DFT results

DFT (LDA) run on OZr3 [R-3c, #167] finished: volume = 17.1 Å³/atom; vs expt.: volume 17.83 Å³/atom (diffraction)
PBEsol+SOC run on Ga2NiRh3 [P-3m1, #164] finished: net moment = 0.20 μB/atom